First-principles data

formula & space group & experimental value & method & mean atomic volume [A^3/atom] \\
\hline
Ir$_{4}$Sn$_{3}$Pb$_{5}$ & No. 215 & - & DFT-HSE06 & 23.0 \\
NbFeB$_{2}$ & No. 62 & - & DFT-r2SCAN & 9.8 \\
LaAu9Zn3 & C2/m & - & DFT-r2SCAN & 18.2 \\
RuBi$_{4}$Br$_{2}$ & No. 87 & - & rev-vdW-DF2 & 31.3 \\
Ta$_{2}$B & No. 140 & volume 13.56 Å³/atom (diffraction) & DFT-r2SCAN & 13.6 \\
LaMg$_{11}$Ni & No. 12 & - & DFT-r2SCAN & 22.3 \\
Sr$_{3}$PdAs$_{4}$ & No. 71 & - & PET-OMAD-S (machine-learned potential) & 26.4 \\
Th$_{2}$CBr$_{3}$ & No. 12 & - & r²SCAN+rVV10 & 28.4 \\
ScTaC & No. 59 & - & DFT-r2SCAN & 15.4 \\
ordered W$_{0.5}$Mo$_{0.5}$Si & No. 44 & - & DFT-PBEsol & 14.6 \\
PbSeO$_{4}$ & No. 14 & volume 14.95 Å³/atom (diffraction) & DFT-r2SCAN & 15.1 \\
Nb$_{2}$Rh$_{2}$GaSb & No. 122 & - & DFT-r2SCAN & 18.6 \\
Ca$_{3}$Mg$_{2}$Ge$_{4}$ & No. 12 & - & DFT-r2SCAN & 23.3 \\
CaLaBi & No. 139 & - & r²SCAN+rVV10 & 33.1 \\
Nb5In & P4/mmm & - & DFT-r2SCAN & 18.6 \\
Ta$_{2}$Tc & No. 139 & - & DFT-r2SCAN & 16.6 \\